Calculated properties

Ta3TiC4 (space group No. 139) | DFT-PBEsol | enthalpy of formation -0.8 eV/atom
URhIn4Ga (space group P4/mmm) | DFT-r2SCAN | enthalpy of formation -0.4 eV/atom
HoIrGe2 (space group No. 71) | DFT-r2SCAN | enthalpy of formation -0.9 eV/atom
BaRh3In2 (space group No. 191), spin-unpolarized | DFT-r2SCAN | enthalpy of formation -0.5 eV/atom
SrGa2P2 (space group No. 166) | DFT-PBE | enthalpy of formation -0.7 eV/atom
PtMg (space group No. 198) | DFT-r2SCAN (remark: doubtful: it includes the strain energy of another functional's geometry) | enthalpy of formation -0.8 eV/atom [experiment: formation enthalpy = -157 kJ/mol (at 298 K, by solution calorimetry)]
Be6B2Se9 (space group No. 157) | DFT-r2SCAN | enthalpy of formation -0.7 eV/atom
W2AlB4 (space group No. 71) | DFT-r2SCAN | enthalpy of formation -0.2 eV/atom
Li5NBr2 (space group No. 123) | r²SCAN+rVV10 | enthalpy of formation -1.0 eV/atom
cubic Laves phase LaRh2 | DFT-r2SCAN | enthalpy of formation -0.7 eV/atom
ZrSn2 (space group No. 70) | DFT-r2SCAN | enthalpy of formation -0.4 eV/atom
Gd6MnSn2 (space group No. 189) | DFT-PBE | enthalpy of formation -0.4 eV/atom
TiMn2Si6 (space group No. 21) | DFT-PBE | enthalpy of formation -0.4 eV/atom
BaMgCdP2 (space group No. 156) | DFT-HSE06 | enthalpy of formation -0.9 eV/atom
Mg2AlTaO6 (space group No. 146) | r²SCAN+rVV10 | enthalpy of formation -3.2 eV/atom
Nd3(OH)9·4H2O (space group No. 6) | r²SCAN+rVV10 | enthalpy of formation -1.7 eV/atom
LaAlO3 (space group I4/mcm) | DFT-r2SCAN | enthalpy of formation -3.6 eV/atom [experiment: LaAlO3 (perovskite, R-3c): formation enthalpy = -1801.6 kJ/mol (298 K)]
LiBiBr6 (space group No. 148) | r²SCAN+rVV10 | enthalpy of formation -0.7 eV/atom
AgSn3 (space group P-3m1) | PBE+D3(BJ) | enthalpy of formation 0.0 eV/atom
SiB2O5 (space group No. 5) | DFT-HSE06 | enthalpy of formation -2.6 eV/atom
Rb2TlGaTe4 (space group No. 15) | DFT-r2SCAN | enthalpy of formation -0.8 eV/atom
BaHg2Tl6 (space group No. 123) | r²SCAN+rVV10 | enthalpy of formation -0.2 eV/atom
NaAgBi2S4 (space group No. 5) | DFT-r2SCAN | enthalpy of formation -0.6 eV/atom
AgAl3 (space group No. 12) | PET-OMat-S (machine-learned potential) | enthalpy of formation 0.0 eV/atom